Computed values

Within r2SCAN meta-GGA, K1 La2 Nb1 O6 in C2/m, no. 12 is found to have a bulk modulus B0 of 99 GPa. Within PET-OMat-S (machine-learned potential), Li8 O16 Se3 W1 in P2, no. 3 is found to have a bulk modulus B0 of 73 GPa. Within r2SCAN meta-GGA, Mg3 Mn1 Rh4 in Pmmm, no. 47 is found to have a bulk modulus B0 of 139 GPa. α-MnB₂O₄ was studied in r2SCAN+U, where its bulk modulus B0 equals 176 GPa. Within r2SCAN+U, BaFe2(P2O7)F2 in Pmmn is found to have a bulk modulus B0 of 85 GPa. Within r2SCAN meta-GGA, Al1 C1 Ti2 in R3m, no. 160 is found to have a bulk modulus B0 of 145 GPa. Experimentally, Al1 C1 Ti2 (P63/mmc) has a bulk modulus of 144 GPa (polycrystal, ultrasonic speeds of sound). Sc3InO2 in Pmmn was studied in r2SCAN meta-GGA, where its bulk modulus B0 equals 80 GPa. Within r2SCAN meta-GGA, Ba1 Rh2 Zn1 in R3̄m, no. 166 is found to have a bulk modulus B0 of 79 GPa. Within r2SCAN meta-GGA, Ge1 Pd6 Sn2 in P6̄2m, no. 189 is found to have a bulk modulus B0 of 151 GPa. AgBiSe₂ (silver bismuth selenide) in Fdd2, no. 43 was studied in r2SCAN+rVV10, where its bulk modulus B0 equals 47 GPa. Al1 Zr2 in I4/mcm, no. 140 was studied in r2SCAN meta-GGA, where its bulk modulus B0 equals 104 GPa. Within r2SCAN meta-GGA, Sc2Pt4GaGe in Amm2 is found to have a bulk modulus B0 of 167 GPa. Within GGA-PBEsol, ordered FeSi₀.₅Ge₀.₅ in P4/mmm, no. 123 is found to have a bulk modulus B0 of 233 GPa. Within r2SCAN meta-GGA, ordered Sr₀.₂₅Ca₀.₇₅RuO₃ in Pm, no. 6 is found to have a bulk modulus B0 of 193 GPa. Within r2SCAN meta-GGA, Ni1 Os1 Sb4 in P2₁, no. 4 is found to have a bulk modulus B0 of 109 GPa. Within r2SCAN+rVV10, Ga1 In1 Se3 in Cmc2₁, no. 36 is found to have a bulk modulus B0 of 35 GPa. Within r2SCAN meta-GGA, ordered Li₂Se₀.₅S₀.₅ in P4/mmm, no. 123 is found to have a bulk modulus B0 of 39 GPa. Within r2SCAN+rVV10, C₂₀H₁₄CdO₁₀ in P1̄, no. 2 is found to have a bulk modulus B0 of 22 GPa. Ag3 As2 Fr1 Rb2 in R3̄m, no. 166 was studied in PET-MAD-S 1.6 (machine-learned potential), where its bulk modulus B0 equals 23 GPa. Within r2SCAN meta-GGA, ZrTiCu in P4/nmm is found to have a bulk modulus B0 of 122 GPa. Within r2SCAN meta-GGA, In1 Pd4 Sb3 in Imm2, no. 44 is found to have a bulk modulus B0 of 116 GPa. Within MACE-MPA-0 (machine-learned potential), Sc3ZrPt2 in P4/mmm is found to have a bulk modulus B0 of 98 GPa. La1 O6 Rh1 Te1 in P3̄1c, no. 163 was studied in r2SCAN meta-GGA, where its bulk modulus B0 equals 149 GPa. Within SevenNet-0 (machine-learned potential), Ca2 N3 P1 in Cmc2₁, no. 36 is found to have a bulk modulus B0 of 118 GPa.